Q: What does r2SCAN give for intermetallic Sr2PdZn6 (P-3m1)?
A: The Pd 4d PDOS per atom integrated over occupied states is 9.6, the Pd 4d-band center vs. EF (occupied states) is -2.98 eV, the Zn 3d PDOS per atom integrated over occupied states is 10 and the Zn 3d-band center vs. EF (occupied states) is -7.43 eV.

Q: What does r2SCAN+rVV10 shifted to the HSE06 gap give for the cesium plutonium sulfide Cs4PuS4 (I-42m)?
A: The n⊥c (λ = 589 nm) is 2.16 and the refractive index along the c axis at 589 nm is 2.21.

Task: estimate the r2SCAN+rVV10 result for amorphous C58H23Si13N6 at 2.253 g/cm³ (remark: a learned potential made the glass).
Answer: elastic modulus 182.010 GPa, mean coordination 3.419, mean bond length 1.621 Å, energy of formation ΔEf 0.177 eV/atom and pressure 3.101 GPa

Task: estimate the r2SCAN result for intermetallic WNb6 (C2/m).
Answer: a 18.91 Å, lattice parameter b 4.653 Å, lattice constant c 2.816 Å, mass density 9.992 g/cm3, average nearest-neighbor distance 2.798 Å and angle between the a and c axes of the conventional cell 96.01 degrees

Q: What does r2SCAN give for intermetallic SrIr2Al10 (Cmcm)?
A: The DOS at EF is 0.14 per eV per atom.

Q: What does HSE06 give for β-TeO3?
A: The calculated min. direct gap is 2.95 eV, the calculated band gap including spin-orbit coupling is 2.94 eV and the calculated direct band gap with SOC is 2.95 eV.
In the lab, it shows a band gap of 3.25 eV (VF3-type rhombohedral (phase I, beta-TeO3), powder).

Q: What does r2SCAN give for the potassium sodium neptunium oxide K2NaNpO4 (P2/m)?
A: The electron effective mass along b is 3.5 m0.

Q: What does r2SCAN give for the manganese cobalt gallium carbide MnCo2GaC (P4/mmm)?
A: The mean Bader charge on manganese atoms is 0.72 e, the mean Bader charge on cobalt atoms is 0.29 e, the mean Bader charge on gallium atoms is 0.06 e and the mean Bader charge on carbon atoms is -1.36 e.

Q: What does r2SCAN+rVV10 give for the francium vanadium sulfide FrVS3 (P-1)?
A: The electron effective mass is 6.00 m0.

Q: What does r2SCAN give for intermetallic HfTiMoAu (P4mm)?
A: The EFG tensor eigenvalue Vzz for Hf is 7.31 ×10²¹ V/m², the asymmetry parameter of the electric field gradient at Hf is 0.00, the absolute value of eQV_zz/h at the hafnium nucleus is 596 MHz, the highest ν_NQR(Hf) is 128 MHz, the EFG tensor eigenvalue Vzz for Ti is 1.64 ×10²¹ V/m² and the asymmetry parameter of the electric field gradient at Ti is 0.00.

Q: What does r2SCAN give for intermetallic YPt2Al (P6_3/mmc)?
A: The Y 4d partial density of states at the Fermi level per eV per Y atom is 0.61, the Pt 5d partial density of states at the Fermi level per eV per Pt atom is 0.16 and the Al 3p partial density of states at the Fermi level per eV per Al atom is 0.62.

Task: estimate the HSE06 with spin–orbit coupling result for Cu2MgSiTe3S (Cm).
Answer: σ/τ at zero doping and T = 900 K 0.00023 ×10¹⁸ per Ω m s

Q: What does r2SCAN give for intermetallic Pd5SnBi (P4/mmm)?
A: The atomic volume is 18.0 A^3/atom.

Task: estimate the r2SCAN+rVV10 result for MgBr2/GaS bilayer.
Answer: areal binding energy 10.6 meV/Å², interlayer distance 3.48 Å and interface dipole barrier -0.0541 eV

Task: estimate the r2SCAN result for Ga2Se2S (Cc) (600 K).
Answer: lattice thermal conductivity along the a axis within a single 100 nm grain 1.9 W m⁻¹ K⁻¹, grain-interior phonon thermal conductivity parallel to b at 100 nm grain size 1.6 W m⁻¹ K⁻¹ and lattice contribution to the thermal conductivity along c within one grain of size 100 nm 2.5 W m⁻¹ K⁻¹

Q: What does r2SCAN+U give for BiVO3F (P2_1/c)?
A: The mean Bader charge on bismuth atoms is 2.05 e, the mean Bader charge on vanadium atoms is 2.18 e, the mean Bader charge on oxygen atoms is -1.15 e and the mean Bader charge on fluorine atoms is -0.79 e.

Q: What does r2SCAN+rVV10 give for Cs3Re2NCl10 (I4/mmm)?
A: The calculated Eg is 1.21 eV.

Q: What does r2SCAN give for the (01-12) surface of Y2CS (R-3m) (ending in Y over CS) (remark: The ionisation energy lies outside the usual range, so it may be wrong)?
A: The surface energy σ is 1.86 J m⁻².

Task: estimate the r2SCAN result for the cesium iridium oxide Cs3Ir2O6 (R-3).
Answer: distance to the convex hull 0.0 meV per atom, cohesive energy 4.29 eV/atom, mass density 6.69 g/cm3 and formation energy with SOC -1.267 eV/atom

Task: estimate the r2SCAN result for the cesium technetium oxide Cs3TcO4 (I-42m).
Answer: formation energy -1.74 eV/atom

Task: estimate the SevenNet-l3i5 (machine-learned potential) result for Ba2ZrS2Te2 (I4/mmm).
Answer: lowest optical phonon frequency at Γ (imaginary shown as negative) 43.60 cm^-1

Q: What does r2SCAN+rVV10 give for the (010) surface plane of Ca(H2SO4)2(HSO4)2 (P-1) (top layer 2 H (out of H2O2), then 2 O (out of H2O2) and O)?
A: The surface energy σ is 0.27 J m⁻².

Task: estimate the r2SCAN+U result for the copper fluoride Cu2F3 (Imm2).
Answer: reflectance at 450 nm 5 %, reflectance at 550 nm 9 %, reflectance at 633 nm 10 % and reflectance at 650 nm 9 %

Task: estimate the r2SCAN result for the tantalum manganese silicide TaMnSi (Pnma).
Answer: Ta 5d partial density of states at the Fermi level per eV per Ta atom 0.29, Mn 3d partial density of states at the Fermi level per eV per Mn atom 0.36 and Si 3p partial density of states at the Fermi level per eV per Si atom 0.048